Within r²SCAN, the lanthanum platinum aluminum germanide La2Pt6AlGe (C2/m) is found to have a cell volume per atom of 20 A^3/atom.

Mg5ZnAl2 (Cmcm) was studied in r²SCAN, where its cell volume per atom equals 20 A^3/atom.

Within r2SCAN+rVV10, InP2S7Tl2 (C2/m) is found to have a cell volume per atom of 25 A^3/atom.

Co3Ag6Sn2Bi intermetallic (P3m1) was studied in r2SCAN+rVV10, where its cell volume per atom equals 17 A^3/atom.

Within r²SCAN, Y5Zn intermetallic (P4/mmm) is found to have a cell volume per atom of 30 A^3/atom.

Within PET-OMat-S (machine-learned potential), TiPt2Al intermetallic (P4/mmm) is found to have a cell volume per atom of 15 A^3/atom.

Au4Al3 intermetallic (I4/mmm) was studied in r²SCAN, where its cell volume per atom equals 16 A^3/atom.

the potassium niobium vanadium sulfide K2NbVS4 (P-6m2) was studied in SevenNet-0 (machine-learned potential), where its cell volume per atom equals 20 A^3/atom.

As measured, Br2Cu2O5Te2 (P-4) has a volume of 17.80 Å³/atom (diffraction). Within r²SCAN, Br2Cu2O5Te2 (P-4) is found to have a cell volume per atom of 18 A^3/atom.

the tin sulfide SnS2 (C2/m) was studied in r2SCAN+D3(BJ), where its cell volume per atom equals 23 A^3/atom.

LaY2Mg9 intermetallic (R-3m) was studied in r²SCAN, where its cell volume per atom equals 26 A^3/atom.

Cd6Hg2Se5Te3 (P3m1) was studied in GAM, where its cell volume per atom equals 34 A^3/atom.

Within r²SCAN, CaPd4Sb2 (P42/mnm) is found to have a cell volume per atom of 20 A^3/atom.

Within PET-OMat-S (machine-learned potential), Gd3Fe3AlGa2 intermetallic (Amm2) is found to have a cell volume per atom of 19 A^3/atom.

Within r²SCAN, the sodium radium phosphide NaRaP (P63/mmc) is found to have a cell volume per atom of 31 A^3/atom.

Within rVV10, the hafnium zirconium sulfide HfZr3S8 (Pm) is found to have a cell volume per atom of 23 A^3/atom.

Within r²SCAN, Ge3O4 (Pbam) is found to have a cell volume per atom of 13 A^3/atom.

Within r²SCAN, the calcium mercury titanium oxide CaHgTi2O6 (C2/c) is found to have a cell volume per atom of 14 A^3/atom.

In the lab, C9H5F3MoO3 (P1) shows a volume of 12.06 Å³/atom (123 K, diffraction). Within r2SCAN+D3(BJ), C9H5F3MoO3 (P1) is found to have a cell volume per atom of 12 A^3/atom.

Within r²SCAN, the yttrium gallium nitride YGa3N4 (P3m1) is found to have a cell volume per atom of 12 A^3/atom.

Within r²SCAN, Sc4Cu2ZnAl intermetallic (R-3m) is found to have a cell volume per atom of 18 A^3/atom.

As measured, NiSn (P63/mmc) has a volume of 18.18 Å³/atom (diffraction). NiSn (Pmmn) was studied in HSE03, where its cell volume per atom equals 16 A^3/atom.

Experimentally, Bi2WO6 (Pca21) at ambient pressure has a volume of 13.53 Å³/atom (296 K, diffraction). Within GGA-PBEsol, the bismuth tungsten oxide Bi2WO6 (Aea2) (at a pressure of 8 GPa) is found to have a cell volume per atom of 13 A^3/atom.

Cl2DyGeY (P3m1) was studied in r2SCAN+rVV10, where its cell volume per atom equals 26 A^3/atom.